First-principles data

When LiTl3Zr2S6 (lithium thallium zirconium sulfide) (space group C2/m) is calculated with r2SCAN + spin-orbit coupling, the magnitude of the valence-band spin splitting is 0.00 meV, the valence-band spin-splitting coefficient α is 0.00 eV Å, the energy separation of the spin-split conduction bands is 0.00 meV and the k-linear conduction-band spin-splitting coefficient is 0.00 eV Å.
We ran DFT (r2SCAN) on CaZn3Sn4O12 (calcium zinc tin oxide) (space group Im-3) and found that its nearest-neighbour bond length d(Zn–O) is 2.03 Å, its nearest-neighbour bond length d(Sn–O) is 2.06 Å and its nearest-neighbour bond length d(Ca–O) is 2.72 Å.
When La2Fe2SiGe3 (space group P-1) is calculated with HISS, the mean density of states in a window of roughly ±0.4 eV centred on EF is 0.350 states/eV per atom.
We ran DFT (r2SCAN) on SrLa2Ru intermetallic (space group P-3m1) and found that its 11 component of the elastic stiffness tensor in Voigt notation is 53.0 GPa, its 12 component of the elastic stiffness tensor in Voigt notation is 20.0 GPa, its 13 component of the elastic stiffness tensor in Voigt notation is 13.6 GPa, its 33 component of the elastic stiffness tensor in Voigt notation is 24.9 GPa, its 44 component of the elastic stiffness tensor in Voigt notation is 8.3 GPa and its 14 component of the elastic stiffness tensor in Voigt notation is -6.0 GPa.
We ran r2SCAN+U+rVV10 on C2H9CoNO7P2 (space group P-1) and found that its B0 is 42 GPa.
We ran r2SCAN+rVV10 on Ba4SbPCl2 (space group P2/m) and found that its b-axis hole mass mh,b is 0.45 m_0 and its effective hole mass mh parallel to [101] is 2.9 m_0.
We ran DFT (PBEsol) on lithia (space group P4_2/mnm) and found that its volume is 9.4 Å3/atom. As measured, Li2O (Fm-3m) has a volume of 8.26 Å³/atom (diffraction).
When Mg2ZnIn intermetallic (space group I4/mmm) is calculated with DFT (r2SCAN), the ρλ along the worst axis is 8.67 ×10⁻¹⁶ Ω m².